Calculated properties

PET-MAD-S 1.6 (machine-learned potential) gives hexagonal AgLi (P6_3/mmc) an E_f of -0.13 eV atom⁻¹.
r²SCAN+U gives orthorhombic TiLi4F7 (Imm2) a theoretical density of 2.39 g/cc and a ΔE vs. competing phases of 27 meV per atom.
r²SCAN+rVV10 with independent particles and HSE06's gap gives monoclinic Ga2Ba3Se6 (C2/c) an α(589 nm) of 0.00 per μm.
LDA (VWN) gives a sheet of TlGaSe2 a calculated direct gap Eg,dir of 0.714 eV.
r²SCAN predicts that Mn2Cu4GaAl (R-3m) has a degree of spin polarization of the current of 54 %, a min. plasma freq. over all directions of 6.52 eV, a largest principal value of the plasma frequency tensor of 7.03 eV, a resistivity–MFP product of 10.0 10⁻¹⁶ Ω m², a ρ × λ (best axis) of 9.6 10⁻¹⁶ Ω m² and a resistivity × electron MFP, worst axis of 10.8 10⁻¹⁶ Ω m².
r²SCAN+rVV10 gives hexagonal ScGe2Cl6F (P-6m2) a theoretical density of 2.77 g/cc, a ΔE vs. competing phases of 266 meV per atom and an atomisation energy per atom of 3.66 eV atom⁻¹.
HSE predicts that LiCaH3 (Pm-3m) has a calculated lowest direct bandgap of 3.57 eV.
HSE06 with PBEsol spin-orbit and vibrational shifts gives Cu2O containing 10^18 Na atoms/cm³, grown at 1100 °C and anion richness 1 (0 = anion-poor, 1 = anion-rich) an acceptor ionization energy EA of 0.145 eV.
GGA-PBEsol gives PdAsH (Imma) a calculated band-gap energy of 0.00 eV.
r²SCAN predicts that Sm2MnRu2RhSi4 (C222) (remark: 4f moments left out; the magnetic order is undecided) has a magnetic moment of 0.26 μB/atom.
GGA-PBEsol gives CdTe (cadmium telluride) (remark: without LO-TO splitting) a maximum zone-center phonon frequency (no LO-TO splitting) of 142 cm^-1. Experimentally, it has a highest zone-centre phonon of 141 cm⁻¹ (Raman scattering).
r²SCAN predicts that BaHgIn (Imm2) has an E_f of -0.63 eV atom⁻¹.